First-principles data

- monoclinic Mn2Pd3Al [P2/m, #10]: r²SCAN (remark: metallic, and in good metals electrons carry most of the heat) bulk over shear modulus 2.70, longitudinal sound speed 5.02 km/s, transverse sound speed 2.50 km/s, mean sound speed 2.81 km/s, Debye temperature 342 K, minimum lattice thermal conductivity 0.94 W/(m K)
- TaN (100) [Fm-3m] on top of ErAs (100) [Fm-3m]: r²SCAN+rVV10 work of separation 1.17 J/m², shortest distance across 2.48 Å, contact potential -0.90 eV
- CuZnW2O8 [P1]: r²SCAN+U Neel temperature 4.3 K, mean field temperature 6.9 K, Curie Weiss temperature -6.5 K, magnon bandwidth 3.9 meV, fastest magnon speed 2.9 km/s, slowest magnon speed 0.52 km/s
- Sr9Lu3ScGa2O18 [P-3], (11-20) surface: r²SCAN surface ionization energy 3.8 eV
- rhombohedral KLaS2 [R-3m, #166], H interstitial: DD-RSH-CAM transition level above valence band (+1/-1) 2.81 eV, transition level below conduction band (+1/-1) 1.41 eV
- K3YV2O8 [P-3m1]: r²SCAN electron density of states mass 2.8 m_e, effective density of conduction states at 300 K 1.2e+20 per cm³, distance to the next conduction band 0.00 eV, hole mass 3.4 m_e, hole density of states mass 9.6 m_e, effective density of valence states at 300 K 7.4e+20 per cm³
- trigonal ordered HgS0.375Se0.125Te0.5 [P3m1, #156]: r²SCAN lowest optical phonon at the zone centre (negative if imaginary) 10.57 cm⁻¹
- tetragonal Sr2HfO4 [I4_1/acd, #142], O vacancy defect, on the 16d position, fractional coordinates 0, 0.25, 0.29: r²SCAN with HSE06 band edges (remark: further charges may be stable; The perfect crystal gains by a distortion that a defect or a carrier set off in another calculation, so it is probably unstable at 0 K, and these numbers are for the undistorted form) transition level above valence band (+2/+1) 3.24 eV, transition level below conduction band (+2/+1) 2.31 eV, transition level above valence band (+1/0) 4.18 eV, transition level below conduction band (+1/0) 1.37 eV
- orthorhombic Ca2Pt4Sn3 [Cmce, #64]: r²SCAN unscreened plasma energy of free electrons 4.09 eV, least unscreened plasma energy over polarisations 3.77 eV, lowest plasmon 13.43 eV, plasmonic quality −ε1/ε2 at 633 nm 0.59, sunlight absorbed by an opaque piece 37 %, daylight through a 10 nm film 38 %
- Ba3Ta4MoO15 [P4/mbm]: r²SCAN+U mean Bader charge (Ba) 1.63 e, mean Bader charge (Ta) 3.03 e, mean Bader charge (Mo) 2.39 e, mean Bader charge (O) -1.29 e
- cubic Mg2Ge: TASK computed band gap 0.8 eV [experiment: band gap 0.57 eV (0 K, indirect)]
- tetragonal VWMo2 [P4/mmm, #123]: r²SCAN plasma frequency 7.09 eV, rms Fermi velocity 8.05 ×10⁵ m/s, resistivity times mean free path 8.46 ×10⁻¹⁶ Ω m², lowest plasma frequency 6.99 eV, highest plasma frequency 7.27 eV, resistivity times mean free path along best axis 7.97 ×10⁻¹⁶ Ω m²
- Sr2BiFeO6 [Fm-3m]: r²SCAN+U field gradient Vzz (Sr) -0.126 ×10²¹ V/m², field gradient's asymmetry (Sr) 0.00, quadrupole coupling size (Sr) 0.926 MHz, highest NQR line (Sr) 0.154 MHz, field gradient Vzz (Fe) 0.073 ×10²¹ V/m², field gradient's asymmetry (Fe) 0.00
- BaGeO3 [P212121]: r²SCAN Frohlich binding (hole) 457 meV, Frohlich binding (electron) 122 meV
- rhombohedral SiTe [R3m, #160], temperature: 300: Boltzmann equation in r²SCAN+rVV10 mean width of the phonons, as a share of their frequency, at 300 K by the Boltzmann equation in r2SCAN 2.04 %, share of the lattice thermal conductivity that is tunnelling between modes at 300 K by the Boltzmann equation in r2SCAN 1.56 %
- Ti2VAu [P4/mmm], Pt substituting for Au, 1 in 8: SevenNet-0 (machine-learned potential) substitution energy -0.9 eV
- tetragonal Sc5TiZn4 [P4/mmm, #123]: r²SCAN nearest neighbours (Sc–Zn) 2.87 Å, nearest neighbours (Sc–Ti) 3.06 Å
- In4Sb3As [P-43m], at 300 K: r²SCAN+rVV10 frequency below which heat is carried (50%) 29 cm-1, frequency below which heat is carried (90%) 69 cm-1
- CsAg2GaF6 [R-3]: r²SCAN electron mass (in the ab plane) 0.48 m_e, electron mass (along c) 0.52 m_e
- trigonal BiSiTe3 [P-31m, #162]: GW (G0W0 from r²SCAN) computed band gap 1.4 eV [experiment: BiSiTe3 (R-3): band gap 0.25 eV (infrared absorption edge)]
- Pd2Te [P63/mmc]: r²SCAN formation energy -0.3 eV per atom
- orthorhombic YPdGe [Imm2, #44]: r²SCAN volume 19 Å³ per atom
- rhombohedral La6CoRh [R-3, #148]: r²SCAN volume 34 Å³ per atom
- monoclinic HCrO2 [Pc, #7]: GGA-PBEsol largest spin moment on one atom 2.393 μB
- orthorhombic FeCu2 [Fmmm, #69], (001) plane strained biaxially by +1.5%, remaining dimensions unchanged: GGA-PBEsol (remark: not the ground state; doubtful) energy relative to the unstrained cell 4.813 meV/atom
- gamma-TiCu [P4/nmm]: r²SCAN mean phonon frequency (Ti) 232 cm-1, mean phonon frequency (Cu) 155 cm-1
- NaUGeO5 [C2/c]: r²SCAN+U electron density of states mass 7.9 m_e, effective density of conduction states at 300 K 5.6e+20 per cm³, distance to the next conduction band of its spin 0.00 eV, hole density of states mass 44 m_e, effective density of valence states at 300 K 7.3e+21 per cm³, distance to the next valence band of its spin 1.14 eV
- triclinic Pd2CuZn9 [P-1, #2]: r²SCAN shear modulus 28.8 GPa, Young's modulus 79.7 GPa, Poisson ratio 0.38, density 8.65 g/cm³, hydrostatic bulk modulus 115 GPa, universal anisotropy index 8.6
- tetragonal B2NP [I-42d, #122], at 3 gigapascals: GGA-PBEsol volume 8 Å³ per atom
- melt-quenched amorphous Ge18Sb12Se70: a learned potential density 4.356 g/cm³, number density 31.616 atoms/nm³
- trigonal Ba2Mn2F11 [P3_2, #145]: r²SCAN+U energy above hull 67 meV/atom, density 4.47 g/cm³
- monoclinic La5N4H [C2/m, #12]: r²SCAN spread of the superconducting gap over the Fermi surface in r2SCAN, with any correction for spin-orbit coupling 102 %, London penetration depth without defects in r2SCAN, with any correction for spin-orbit coupling 78 nm, coherence length without defects in r2SCAN, with any correction for spin-orbit coupling 403 nm, product of λ and the phonons' mean square energy in r2SCAN, with any correction for spin-orbit coupling 413 meV², logarithmic mean energy of the phonons that couple 22.4 meV